Task: estimate the r2SCAN meta-GGA result for Ga4B6O15 (R3) (at 600 K).
Answer: median mean free path of heat-carrying phonons 26 nm, median phonon group velocity (heat-carrying modes) 3.8 km s⁻¹ and thermal-conductivity-weighted median phonon lifetime 6.1 ps

Q: What does r2SCAN meta-GGA give for YHf2ZrN4 (Imma)?
A: The NN Hf–N separation is 2.24 angstrom, the NN Zr–N separation is 2.35 angstrom and the NN Y–N separation is 2.38 angstrom.

Q: What does r2SCAN meta-GGA give for MgCu4Al8 (I4/mmm)?
A: The volume-specific absorption cross-section σ_abs/V of a small sphere in H₂O (400–700 nm) is 6.4 μm²/μm³ and the volume-specific absorption cross-section σ_abs/V of a small sphere in H₂O (700–1350 nm) is 2.3 μm²/μm³.

Task: estimate the r2SCAN meta-GGA result for KNaLaNbO5 (P4/nmm).
Answer: formation energy -2.93 eV per atom

Q: What does r2SCAN+D3(BJ)-ATM give for delafossite GaCuO2 (R-3m, no. 166)?
A: The relative total energy (P63/mmc phase taken as zero) is -0.06 meV atom⁻¹.

Q: What does MACE-MPA-0 (machine-learned potential) give for Si3Ge5 (R3m, no. 160)?
A: The cell volume per atom is 22.2 Å^3/atom.

Q: What does r2SCAN+rVV10 give for AlZn2CuTe4 (I-42m, no. 121)?
A: The E_hull is 0.0 meV atom⁻¹, the E_coh is 3.12 eV per atom, the ρ_calc is 5.51 g/cm³ and the heat of formation with spin-orbit effects included is -0.456 eV per atom.

Task: estimate the r2SCAN meta-GGA result for the (10-10) surface of Ca3Pb2Si3O11 (P3).
Answer: E_surf 0.82 J m-2

Q: What does r2SCAN meta-GGA give for AuPdTi (I4mm, no. 107) (ε_biax = -1% in the (110) plane)?
A: The average DOS within approximately ±0.2 eV of the Fermi level is 0.456 states/eV per atom, the mean Fermi speed is 4.101 10⁵ m/s, the E_strain is 3.775 meV atom⁻¹ and the avg. in-plane stress (+ = tension) is -3.937 GPa.

Q: What does r2SCAN+rVV10 with HSE06 band edges give for a V_S center in NbS3-I (P-1, no. 2) (2i site at (0.38, 0.38, 0.19), under the growth conditions most favorable for the defect)?
A: The defect formation energy at mid-gap is 0.70 eV.

Q: What does DFT (PBEsol) give for MgAs3P (Pc, no. 7)?
A: The transverse acoustic velocity vT in polycrystalline form is 2.586 km s⁻¹ and the Debye temperature derived from elastic moduli is 305.2 K.

Q: What does r2SCAN+rVV10+SOC give for PtNbS3Se (P3m1, no. 156)?
A: The average DOS within approximately ±0.2 eV of the Fermi level is 0.381 states/eV per atom.

Q: What does HSE06, corrected for spin-orbit coupling give for chalcopyrite SnZnP2 (I-42d, no. 122)?
A: The formation energy is -0.26 eV per atom.
In experiments on SnZnP2 (I-42d), the formation enthalpy is -86.6 kJ/mol, or -0.224 eV/atom.

Q: What does r2SCAN meta-GGA give for Zn5Ag2Co (I4/mmm, no. 139)?
A: The ρλ along the worst axis is 25.3 ×10⁻¹⁶ Ω m².

Q: What does r2SCAN meta-GGA give for Al2GeSe (I-42d)?
A: The mean Bader basin volume V_Bader of Al is 8.7 Å^3, the mean Bader basin volume V_Bader of Ge is 40.3 Å^3 and the mean Bader basin volume V_Bader of Se is 37.0 Å^3.

Task: estimate the r2SCAN meta-GGA result for Sn3Ca2O8 (C2/m, no. 12).
Answer: calculated band gap Eg 3.26 eV

Q: What does MVS give for a Ru_Ti center in Ti2C (I41/amd, no. 141) (1 out of 16)?
A: The average DOS within approximately ±0.4 eV of the Fermi level is 0.602 states/eV per atom.

Task: estimate the HSE06 hybrid DFT result for AlCu6Mo (P4/mmm, no. 123).
Answer: cell volume per atom 12.8 Å^3/atom

Task: estimate the MACE-MPA-0 (machine-learned potential) result for Zn4As2IBr (I-4, no. 82) (ε_biax = +0.8% in the (100) plane).
Answer: cell volume per atom 27.5 Å^3/atom

Q: What does PET-MAD-S 1.6 (machine-learned potential) give for Zr3N2 (R-3m, no. 166) (uniaxial strain ε = +1.2% along [1-100])?
A: The wavenumber of the lowest-lying optical phonon at the Brillouin zone centre (negative if imaginary) is 115.3 cm⁻¹.

Q: What does r2SCAN+U give for ZrCrSbO6 (P42nm, no. 102)?
A: The F_vib(50 K) is 73 meV atom⁻¹, the F_vib(100 K) is 72 meV atom⁻¹, the F_vib(200 K) is 66 meV atom⁻¹, the F_vib(298 K) is 52 meV atom⁻¹, the F_vib(600 K) is -24 meV atom⁻¹ and the F_vib(1000 K) is -179 meV atom⁻¹.

Q: What does r2SCAN+rVV10 give for AgBiCl4 (C2/c)?
A: The conduction-band effective mass is 1.90 m_e.

Task: estimate the r2SCAN+rVV10 result for TiAl2AuS5 (Pc, no. 7).
Answer: ρ_calc 4.39 g/cm³, signed distance to the hull of all other phases (positive above) 52 meV atom⁻¹, E_coh 4.66 eV per atom and Fermi-level density of states 0.14 per eV per atom

Q: What does r2SCAN meta-GGA give for the (100) surface of PtN2 (Pa-3) (ending in N over Pt)?
A: The outward relaxation of surface N atoms relative to the slab center is -0.01 angstrom.

Q: What does r2SCAN+rVV10 give for Bi2In6Ba (P4/mmm, no. 123)?
A: The interband ε2 at 0.5 eV is 86, the interband ε2 at 0.75 eV is 76, the interband ε2 at 1 eV is 60, the interband ε2 at 1.25 eV is 52, the interband ε2 at 1.5 eV is 45 and the interband ε2 at 2 eV is 27.

Q: What does r2SCAN+rVV10 with HSE06 band edges give for Ir(111) on Si3N4(0001) (β-silicon nitride structure)?
A: The n-type Schottky barrier height is 4.18 eV.

Task: estimate the r2SCAN meta-GGA result for Rb2SeF6 (P-3m1, no. 164).
Answer: main component Vzz of the EFG tensor at Rb 0.114 ×10²¹ V/m², EFG asymmetry parameter η at the Rb site 0.00, absolute value of eQV_zz/h at the rubidium nucleus 0.368 MHz, maximum rubidium nuclear quadrupole resonance (NQR) frequency 0.184 MHz, main component Vzz of the EFG tensor at Se 0.183 ×10²¹ V/m² and EFG asymmetry parameter η at the Se site 0.00

Q: What does r2SCAN meta-GGA give for low-pressure Mg3BN3?
A: The cell volume per atom is 12.4 Å^3/atom.
Measurements on it find a volume of 12.46 Å³/atom (diffraction).

Task: estimate the r2SCAN meta-GGA result for BaAg3F12 (R-3c) (remark: elastically unstable).
Answer: ρ_calc 4.94 g/cm³

Task: estimate the MS2 result for InNaSi (P4/nmm, no. 129) (fixed NaAlSi cell).
Answer: average DOS within approximately ±0.2 eV of the Fermi level 0.200 states/eV per atom

Task: estimate the r2SCAN+rVV10 shifted to the HSE06 gap result for AuFr2Br7 (I4/mmm, no. 139).
Answer: n(0) 2.39, electronic contribution to the dielectric constant 5.72, index of refraction at 589 nm 3.35, birefringence in the long-wavelength limit 0.222, birefringence at a wavelength of 589 nm 0.437 and direct optical absorption onset E_onset at 1 μm⁻¹ 2.03 eV

Q: What does r2SCAN meta-GGA give for ZnPt3Ba3 (C2/m, no. 12)?
A: The n(Ba 5p) per atom summed over filled states is 6.0, the barium 5p band centre (filled states only, Fermi level at zero) is -13.75 eV, the n(Pt 5d) per atom summed over filled states is 9.5, the platinum 5d band centre (filled states only, Fermi level at zero) is -2.67 eV, the n(Zn 3d) per atom summed over filled states is 10 and the zinc 3d band centre (filled states only, Fermi level at zero) is -7.25 eV.